{"formula": "CuNi3", "sg": "Imm2", "case": "(100) face, d_slab = 3.7 Å", "xc": "PBEsol+DMFT", "Sommerfeld coefficient [mJ/(mol K²)]": 159.36}
{"formula": "Ni2HfGeO6", "sg": "R3", "xc": "r2SCAN+U", "heat capacity Cv at 50 K [J/(mol K)]": 19, "heat capacity Cv at 100 K [J/(mol K)]": 67, "heat capacity Cv at 200 K [J/(mol K)]": 146, "heat capacity Cv at 298 K [J/(mol K)]": 188, "heat capacity Cv at 600 K [J/(mol K)]": 231, "heat capacity Cv at 1000 K [J/(mol K)]": 242}
{"formula": "Sc4NiZn", "sg": "F-43m", "xc": "r²SCAN", "E above hull [meV per atom]": 7, "E_coh [eV/atom]": 4.02, "N(EF) [per eV per atom]": 1.02, "bare Sommerfeld coefficient [mJ/(mol K²)]": 14.40, "theoretical density [g/cm^3]": 4.28}
{"formula": "Ga3Sc4Sn", "sg": "Pmm2", "xc": "r²SCAN", "E above hull [meV per atom]": 27, "E_coh [eV/atom]": 4.16, "N(EF) [per eV per atom]": 0.79, "bare Sommerfeld coefficient [mJ/(mol K²)]": 14.80, "theoretical density [g/cm^3]": 5.04, "DFT+SOC formation energy [eV/atom]": -0.671}
{"formula": "Mn2O7PV", "sg": "Cm", "xc": "r2SCAN+U", "heat capacity Cv at 50 K [J/(mol K)]": 31, "heat capacity Cv at 100 K [J/(mol K)]": 86, "heat capacity Cv at 200 K [J/(mol K)]": 155, "heat capacity Cv at 298 K [J/(mol K)]": 195, "heat capacity Cv at 600 K [J/(mol K)]": 244, "heat capacity Cv at 1000 K [J/(mol K)]": 263}
{"formula": "CaYGa4", "sg": "I-4m2", "xc": "r²SCAN", "E above hull [meV per atom]": 46, "E_coh [eV/atom]": 3.57, "N(EF) [per eV per atom]": 0.47, "bare Sommerfeld coefficient [mJ/(mol K²)]": 6.66, "theoretical density [g/cm^3]": 5.23}
{"formula": "CrN", "sg": "P63/mmc", "xc": "r²SCAN", "vibrational contribution to the entropy at 50 K [J/(mol K)]": 0.4, "vibrational contribution to the entropy at 100 K [J/(mol K)]": 3.4, "vibrational contribution to the entropy at 200 K [J/(mol K)]": 15.0, "vibrational contribution to the entropy at 298 K [J/(mol K)]": 27.2, "vibrational contribution to the entropy at 600 K [J/(mol K)]": 55.8, "vibrational contribution to the entropy at 1000 K [J/(mol K)]": 79.8, "experiment": "CrN (Fm-3m): standard entropy = 37.76 J/(mol K) (298 K)"}
{"formula": "CoCrZr", "sg": "Amm2", "xc": "r²SCAN", "E above hull [meV per atom]": 182, "E_coh [eV/atom]": 4.66, "N(EF) [per eV per atom]": 0.84, "bare Sommerfeld coefficient [mJ/(mol K²)]": 5.94, "theoretical density [g/cm^3]": 7.49}
{"formula": "Ba2Pt3CuGa4", "sg": "P-4m2", "xc": "r²SCAN", "E above hull [meV per atom]": 48, "E_coh [eV/atom]": 4.37, "N(EF) [per eV per atom]": 0.51, "bare Sommerfeld coefficient [mJ/(mol K²)]": 12.0, "theoretical density [g/cm^3]": 9.55, "DFT+SOC formation energy [eV/atom]": -0.712}
{"formula": "BaAg2S2", "sg": "I4/mmm", "xc": "r²SCAN", "vibrational contribution to the entropy at 50 K [J/(mol K)]": 45.0, "vibrational contribution to the entropy at 100 K [J/(mol K)]": 100.0, "vibrational contribution to the entropy at 200 K [J/(mol K)]": 174.5, "vibrational contribution to the entropy at 298 K [J/(mol K)]": 222.0, "vibrational contribution to the entropy at 600 K [J/(mol K)]": 307.5, "vibrational contribution to the entropy at 1000 K [J/(mol K)]": 370.5}
{"formula": "YZn5", "sg": "P6/mmm", "xc": "r²SCAN", "vibrational contribution to the entropy at 50 K [J/(mol K)]": 25.2, "vibrational contribution to the entropy at 100 K [J/(mol K)]": 81.0, "vibrational contribution to the entropy at 200 K [J/(mol K)]": 166.8, "vibrational contribution to the entropy at 298 K [J/(mol K)]": 223.2, "vibrational contribution to the entropy at 600 K [J/(mol K)]": 325.2, "vibrational contribution to the entropy at 1000 K [J/(mol K)]": 400.8}
{"formula": "Hf2InNb2", "sg": "I4/mmm", "xc": "PBEsol+DMFT", "Sommerfeld coefficient [mJ/(mol K²)]": 9.650}
{"formula": "BiCuSe2", "sg": "Pnma", "xc": "r2SCAN+rVV10", "heat capacity Cv at 50 K [J/(mol K)]": 46.4, "heat capacity Cv at 100 K [J/(mol K)]": 76.4, "heat capacity Cv at 200 K [J/(mol K)]": 92.8, "heat capacity Cv at 298 K [J/(mol K)]": 96.4, "heat capacity Cv at 600 K [J/(mol K)]": 98.8, "heat capacity Cv at 1000 K [J/(mol K)]": 99.6}
{"formula": "Ta2Cr4Ge3C3", "sg": "C2/c", "xc": "r²SCAN", "E above hull [meV per atom]": 52, "E_coh [eV/atom]": 5.56, "N(EF) [per eV per atom]": 0.55, "bare Sommerfeld coefficient [mJ/(mol K²)]": 15.7, "theoretical density [g/cm^3]": 9.23, "DFT+SOC formation energy [eV/atom]": -0.195}
{"formula": "NiPRh", "sg": "P-62m", "xc": "PBEsol+DMFT", "Sommerfeld coefficient [mJ/(mol K²)]": 3.663}
{"formula": "Al4IrNiSc2", "sg": "Amm2", "xc": "r²SCAN", "E above hull [meV per atom]": 40, "E_coh [eV/atom]": 5.07, "N(EF) [per eV per atom]": 0.55, "bare Sommerfeld coefficient [mJ/(mol K²)]": 10.32, "theoretical density [g/cm^3]": 5.64, "DFT+SOC formation energy [eV/atom]": -0.791}
{"formula": "TaNbNi6", "sg": "P4/mmm", "xc": "r2SCAN, harmonic", "ratio of the frequencies just above and just below the lowest phonon gap in r2SCAN (1 for a gapless spectrum)": 1, "r2SCAN zero-point vibrational energy [meV per atom]": 35.3, "vibrational entropy S_vib at 298 K (r2SCAN) [J/(mol K)]": 233.6, "volumetric heat capacity at 298 K in the harmonic approximation (r2SCAN) [MJ/(m³·K)]": 3.2}
{"formula": "IrSrTi", "sg": "P4/nmm", "xc": "PBEsol+DMFT", "Sommerfeld coefficient [mJ/(mol K²)]": 8.985}
{"formula": "CoNiCuAl", "sg": "F-43m", "case": "(110) surface, 7.9 Å film", "xc": "PBEsol+DMFT", "Sommerfeld coefficient [mJ/(mol K²)]": 21.232}
{"formula": "CaCu5-type Co5Th", "xc": "r²SCAN", "E above hull [meV per atom]": 39, "E_coh [eV/atom]": 4.96, "N(EF) [per eV per atom]": 0.92, "bare Sommerfeld coefficient [mJ/(mol K²)]": 12.96, "theoretical density [g/cm^3]": 10.31, "DFT+SOC formation energy [eV/atom]": -0.051, "experiment": "formation enthalpy = -102 kJ/mol, or -0.1762 eV/atom (high-temperature direct synthesis calorimetry)"}
{"formula": "As2CoLaNi", "sg": "I-4m2", "xc": "PBEsol+DMFT", "Sommerfeld coefficient [mJ/(mol K²)]": 18.360}
{"formula": "AgGa4Sc5", "sg": "P4/mmm", "xc": "r²SCAN", "E above hull [meV per atom]": 48, "E_coh [eV/atom]": 4.00, "N(EF) [per eV per atom]": 0.61, "bare Sommerfeld coefficient [mJ/(mol K²)]": 14.3, "theoretical density [g/cm^3]": 5.37}
{"formula": "CoNb2O8Sn", "sg": "Pmna", "xc": "a learned potential, harmonic, on a structure that the potential relaxed and DFT didn't", "first phononic band gap edge ratio from a machine-learned interatomic potential (upper/lower, 1 when there is no gap)": 1, "zero-point energy from a machine-learned potential [meV per atom]": 70.3, "S_vib (298 K, MLIP) [J/(mol K)]": 216}
{"formula": "HfMo3", "sg": "Immm", "xc": "r²SCAN", "E above hull [meV per atom]": 69, "E_coh [eV/atom]": 5.87, "N(EF) [per eV per atom]": 0.58, "bare Sommerfeld coefficient [mJ/(mol K²)]": 5.48, "theoretical density [g/cm^3]": 11.56, "DFT+SOC formation energy [eV/atom]": -0.059}
{"formula": "Ta5Mo2", "sg": "I4/mmm", "xc": "PBEsol+DMFT", "Sommerfeld coefficient [mJ/(mol K²)]": 16.842}
{"formula": "LaRuGa5", "sg": "P4/mmm", "xc": "r²SCAN", "E above hull [meV per atom]": 100, "E_coh [eV/atom]": 3.97, "N(EF) [per eV per atom]": 0.32, "bare Sommerfeld coefficient [mJ/(mol K²)]": 5.25, "theoretical density [g/cm^3]": 7.15}
{"formula": "As3Ca2MgPd4", "sg": "P-4m2", "xc": "r²SCAN", "E above hull [meV per atom]": 64, "E_coh [eV/atom]": 3.92, "N(EF) [per eV per atom]": 0.47, "bare Sommerfeld coefficient [mJ/(mol K²)]": 11.1, "theoretical density [g/cm^3]": 6.60}
{"formula": "Fe4P12Yb", "sg": "Im-3", "xc": "r²SCAN", "E above hull [meV per atom]": 3, "E_coh [eV/atom]": 4.12, "N(EF) [per eV per atom]": 0.32, "bare Sommerfeld coefficient [mJ/(mol K²)]": 12.9, "theoretical density [g/cm^3]": 5.46, "DFT+SOC formation energy [eV/atom]": -0.515, "experiment": "Sommerfeld coefficient = 299 mJ/(mol K²) (filled skutterudite, approximate, C/T diverges below about 8 K, specific heat)"}
{"formula": "TaS3", "sg": "C2/m", "xc": "r2SCAN+rVV10", "heat capacity Cv at 50 K [J/(mol K)]": 15.6, "heat capacity Cv at 100 K [J/(mol K)]": 42.0, "heat capacity Cv at 200 K [J/(mol K)]": 74.8, "heat capacity Cv at 298 K [J/(mol K)]": 86.8, "heat capacity Cv at 600 K [J/(mol K)]": 96.4, "heat capacity Cv at 1000 K [J/(mol K)]": 98.4}
{"formula": "TmPt2Sn", "sg": "P63/mmc", "xc": "r²SCAN", "remark": "4f levels left out", "E above hull [meV per atom]": 0.0, "N(EF) [per eV per atom]": 0.41, "bare Sommerfeld coefficient [mJ/(mol K²)]": 3.92, "theoretical density [g/cm^3]": 14.32, "DFT+SOC formation energy [eV/atom]": -1.082}
{"formula": "β-Ge2Mo", "sg": "I4/mmm", "xc": "r²SCAN", "E above hull [meV per atom]": 47, "E_coh [eV/atom]": 4.56, "N(EF) [per eV per atom]": 0.12, "bare Sommerfeld coefficient [mJ/(mol K²)]": 0.81, "theoretical density [g/cm^3]": 8.88, "experiment": "density = 8.91 g/cm³ (β, MoSi2 type, X-ray)"}
{"formula": "CP3Zr5", "sg": "P63/mcm", "xc": "r²SCAN", "E above hull [meV per atom]": 81, "E_coh [eV/atom]": 6.40, "N(EF) [per eV per atom]": 0.54, "bare Sommerfeld coefficient [mJ/(mol K²)]": 11.43, "theoretical density [g/cm^3]": 6.34}